Computed values

## tetragonal YIrBN (P4/nmm)
DFT-r2SCAN results
CIELAB lightness L*: 67
a* (CIELAB colour): 6
CIELAB b* (+ yellow, − blue): 7
C* value in CIELAB color space: 9

## tetragonal In4AsSb3 (I-42m)
DFT-r2SCAN results
bulk elastic modulus: 46 GPa

## cubic MgSnF6 (Fm-3m)
r²SCAN0 results
net spin moment: 0.0 Bohr magnetons per atom

## orthorhombic SrCu5In2 (Immm)
DFT-r2SCAN results
CIELAB lightness L*: 89
a* (CIELAB colour): 0.00
CIELAB b* (+ yellow, − blue): 13
C* value in CIELAB color space: 13

## double perovskite Ba2CaTeO6
r²SCANh results
ε∞: 3.55
frequency of the lowest Γ-point optical mode: 42 cm^-1
highest optical phonon frequency for q → 0 including the nonanalytic term: 763 cm^-1

## monoclinic La2Ir2Ge (C2/c)
DFT-r2SCAN results
lanthanum electric field gradient (Vzz): -13.6 ×10²¹ V/m²
EFG asymmetry parameter η at the La site: 0.95
modulus of the lanthanum nuclear quadrupole coupling e²Qq/h: 67.9 MHz
highest La NQR frequency: 13.1 MHz
germanium electric field gradient (Vzz): 2.71 ×10²¹ V/m²

## tetragonal SrCuF4 (I4/mcm)
r²SCAN+U results
modulus of rigidity: 27 GPa
elastic modulus: 73 GPa

## hexagonal In3PO4 (P6_3), F atom occupying an O lattice site (FO), 6c site at fractional coordinates (0.13, 0.55, 0.62), growth optimized for forming this defect
r²SCAN with HSE06 band edges results
formation energy at the VBM for charge state +1: 0.67 eV
formation energy at the VBM for charge state 0: 1.70 eV
formation energy at the VBM for charge state -1: 1.86 eV

## cubic Rb2GeF6 (Fm-3m)
DFT-HSE06 results
computed lowest direct bandgap: 8.76 eV
computed band gap with SOC: 8.75 eV

## R-3m MgCN2(01-12) on P21/c HfO2(10-1)
r²SCAN+rVV10 with HSE06 band edges results
ΔEv (MgCN2 relative to HfO2): 0.674 eV
ΔEc (MgCN2 relative to HfO2): 0.0352 eV

## monoclinic RbLuBeF6 (P2_1/m), T/K = 600
DFT-r2SCAN results
percentage ratio of third-order to harmonic forces under classical thermal sampling: 26
percentage contribution of four-phonon processes to the scattering of heat-carrying phonons: 22
percent of lattice heat conduction due to interband phonon tunneling: 35

## tetragonal BaSr4Au2O8 (I4/mmm)
DFT-r2SCAN results
computed bandgap energy: 1.8 eV

## tetragonal Ni5Cu2Ga (I4/mmm)
DFT-r2SCAN results
Drude plasma energy ħΩ_p: 4.35 eV
r.m.s. Fermi speed: 3.95 ×10⁵ m/s
interconnect figure of merit ρλ: 12.0 ×10⁻¹⁶ Ω m²
minimum unscreened plasma frequency: 4.31 eV
largest principal plasma frequency: 4.42 eV
resistivity–mean free path product along the best axis: 11.7 ×10⁻¹⁶ Ω m²

## triclinic C5H10BrN3O (P-1)
r²SCAN+rVV10 results
modulus of rigidity: 3.8 GPa
elastic modulus: 10.4 GPa
Poisson coefficient: 0.37
density: 1.78 g cm⁻³
bulk modulus: 12.7 GPa
Ranganathan–Ostoja-Starzewski anisotropy index: 8.5

## monoclinic Ge2Se3S (Cm)
r²SCAN+rVV10 shifted to the HSE06 gap results
static refractive index n(0): 2.39
ε∞: 5.72
optical constant n at 589 nm: 2.55
long-wavelength birefringence: 0.346
589 nm birefringence: 0.387
direct absorption edge (α = 1 μm⁻¹): 2.80 eV

## Fe2Co4AlGaC2 (I4/mmm)
MACE-MPA-0 (machine-learned potential) results
remark: doubtful: the cell and its end members may not have kept one structure
excess enthalpy over a mechanical mixture of P4/mmm FeCo2AlC and P4/mmm FeCo2GaC: 1.978 meV per atom

## I-Cu2WSe4
GW (G0W0@r²SCAN) results
computed lowest direct bandgap: 2.13 eV
quasiparticle weight at the conduction band minimum: 0.74
computed band gap with SOC: 1.94 eV
computed SOC-corrected minimum direct gap: 2.10 eV

## dimorphite (As4S3) (Pnma), at 2 GPa
HSE06+D3 results
computed direct band gap: 2.495 eV

## ilmenite-type NaMnCl3
DFT-PBEsol results
largest on-site spin moment: 4.426 μB

## ZrNbGaGe3 (C2), (11-1) surface
DFT-r2SCAN results
γ_surf: 1.4 J/m2

## rhombohedral Sc2S3 (R-3)
PBEsol+SOC results
computed width of the largest electronic gap close to EF: 1.340 eV
computed energy gap between occupied and unoccupied states: 1.340 eV
measured: Sc2S3 (Fddd): optical gap = 2.53 eV (at an unstated temperature, by diffuse reflectance, on a powder)

## orthorhombic In2GaAl3Sb6 (Pmm2), Sn atom occupying an Al lattice site (SnAl) (site 1 of 2), on 1 of 6 sublattice sites
DFT-HSE06 results
remark: doubtful: it includes the strain energy of another functional's geometry
substitution energy: 1.2 eV

## ScZrAg6 (C2/m)
DFT-r2SCAN results
N(EF): 0.47 per eV per atom

## orthorhombic Ca3ZnCd3 (Imm2)
DFT-PBEsol results
longitudinal wave velocity of the polycrystalline aggregate: 3.490 km/s
vt (polycrystal): 1.887 km/s
Debye characteristic temperature from elastic data: 211.7 K